First-principles data

Hf2CrIn [P4/mmm] by HSE03+SOC → V/N 19.1 A^3/atom
ordered CuAl0.5Ga0.5Cl4 [C2] by optB88-vdW (remark: doubtful: it relaxed to a cell whose proportions differ from the given one's by over 8%) → V/N 23.7 A^3/atom
MgCoAu2B [P4/mmm] by BEEF-vdW → V/N 15.1 A^3/atom
Sc3Hf2N4 [C2/m] by PET-OMAD-S (machine-learned potential) → V/N 12.5 A^3/atom
MnCrF5 [C2/c] by HSE06 hybrid DFT → V/N 13.1 A^3/atom [lab value: volume = 13.26 Å³/atom (diffraction)]
TlSnPS4 [Pna2_1] by r²SCAN+rVV10 → V/N 24.6 A^3/atom
Cr3N [P6_322], -3% biaxial strain in the (0001) plane by r²SCAN+rVV10 → V/N 9.6 A^3/atom
Ca2ScNi7P3 [I-4m2] by r2SCAN meta-GGA → V/N 14.2 A^3/atom
MgTl2HfTe4 [P4/nbm] by TM → V/N 31.8 A^3/atom
Ba4Sb2O [P4/nmm] by r2SCAN meta-GGA → V/N 36.6 A^3/atom [lab value: Ba4Sb2O (I4/mmm): volume = 33.55 Å³/atom (diffraction)]
AgCo2O4 [P2/c] by r²SCAN+U → V/N 12.0 A^3/atom
Ac2Pd2Au [Cmmm] by r2SCAN meta-GGA → V/N 26.0 A^3/atom
zinc-blende HgS by DFT-LDA → V/N 24.8 A^3/atom [lab value: volume = 25.05 Å³/atom (diffraction)]
CsRb(SH)(SeH) [P21] by r²SCAN+rVV10 → V/N 28.7 A^3/atom
Ba3GaO5 [I4/mcm] by r2SCAN meta-GGA → V/N 17.2 A^3/atom
CsPbI3 [Cmcm] by PET-OMat-S (machine-learned potential) → V/N 48.8 A^3/atom [lab value: CsPbI3 (Pnma): volume = 47.46 Å³/atom (295 K, diffraction)]